Computed values

Fe9Ge3O16 in C2 by r2SCAN → atomic volume 10.5 Å³/atom
sodium hexafluoroarsenate(V) in R-3 by HSE06 → atomic volume 15.5 Å³/atom
Ti4B4CN in R-3m by r2SCAN → atomic volume 9.1 Å³/atom
ordered MgSe0.75S0.25 in Pm-3m by r2SCAN → atomic volume 19.7 Å³/atom
ordered Cs0.5K0.5HF2 in I422 by PET-MAD-S 1.6 (machine-learned potential) → atomic volume 16.2 Å³/atom
BaCdO2 in P4/mmm by PBEsol → atomic volume 17.1 Å³/atom; vs observed: BaCdO2 (Pnma): volume = 16.86 Å³/atom (diffraction)
tetragonal zirconium(II) hydride by LDA → atomic volume 8.8 Å³/atom; vs observed: volume = 9.13 Å³/atom (diffraction)
barium actinium bismuth oxide (Ba2AcBiO6) in P21/c by r2SCAN → atomic volume 17.7 Å³/atom
chalcopyrite CuBTe2 by r2SCANh → atomic volume 21.6 Å³/atom
Al2NP in R-3m by PBEsol → atomic volume 11.8 Å³/atom
yttrium ruthenium germanide (YRu2Ge2) in I4/mmm by r2SCAN → atomic volume 17.7 Å³/atom; vs observed: volume = 17.56 Å³/atom (diffraction)
rutile-type ruthenia by LDA → atomic volume 10.1 Å³/atom; vs observed: volume = 10.46 Å³/atom (diffraction)
ordered Mg0.5Cd0.5Se in P3m1 by PET-OMAD-S (machine-learned potential) → atomic volume 27.2 Å³/atom
AuSb2 in Pa-3, at 8 GPa by PET-OMAD-S (machine-learned potential) → atomic volume 22.9 Å³/atom; vs observed: AuSb2 (Pa-3) at ambient pressure: volume = 24.60 Å³/atom (diffraction)
intermetallic LaRuGa in P4/nmm by PET-MAD-S 1.6 (machine-learned potential) → atomic volume 23.0 Å³/atom
anti-NiAs-type niobium(III) nitride by r2SCAN → atomic volume 10.7 Å³/atom; vs observed: volume = 10.55 Å³/atom (diffraction)
Sc2CCl2 in R-3m by vdW-DF3-opt2 → atomic volume 17.8 Å³/atom
manganic oxide in I4/m by r2SCAN → atomic volume 12.2 Å³/atom; vs observed: Mn2O3 (Ia-3): volume = 10.45 Å³/atom (diffraction)
LaHg3 in P63/mmc by r2SCAN → atomic volume 26.0 Å³/atom
Zn2SSe in P-4m2, +4.5% biaxial strain in the (001) plane by PET-OMAD-S (machine-learned potential) → atomic volume 21.4 Å³/atom
spinel MgRh2O4 in Fd-3m by r2SCAN → atomic volume 11.2 Å³/atom; vs observed: volume = 11.08 Å³/atom (diffraction)
titanium in P6/mmm by GFN1-xTB (tight binding) → atomic volume 18.2 Å³/atom; vs observed: Ti (P63/mmc): volume = 17.64 Å³/atom (diffraction)
hcp elemental cadmium in P63/mmc, at a pressure of 3 GPa by PBEsol+D3(BJ) → atomic volume 19.0 Å³/atom; vs observed: Cd (P63/mmc) at ambient pressure: volume = 21.59 Å³/atom (diffraction)
BaRuPdSb2 in P4/nmm by r2SCAN → atomic volume 24.6 Å³/atom
delafossite copper scandium oxide in R-3m by PET-OMAD-S (machine-learned potential) → atomic volume 12.5 Å³/atom; vs observed: volume = 12.75 Å³/atom (diffraction)
Cd4SnSiO8 in P2/m by SevenNet-l3i5 (machine-learned potential) → atomic volume 12.3 Å³/atom
tin tungsten oxide (SnWO5) in Pmn21, uniaxial strain ε = +3% along [100] by PBE → atomic volume 14.6 Å³/atom
potassium scandium telluride (KScTe2) in R-3m by r2SCAN → atomic volume 32.6 Å³/atom
Al2BN3 in I-4m2 by PBEsol → atomic volume 8.9 Å³/atom
Rb2KScF6 in I4/m by r2SCAN → atomic volume 18.1 Å³/atom; vs observed: volume = 18.27 Å³/atom (240 K, diffraction)
Li3P in Fm-3m by PBEsol → atomic volume 12.8 Å³/atom; vs observed: Li3P (P63/mmc): volume = 14.63 Å³/atom (167 K, diffraction)
D022 VAl3 in I4/mmm by PET-OMAD-S (machine-learned potential) → atomic volume 14.4 Å³/atom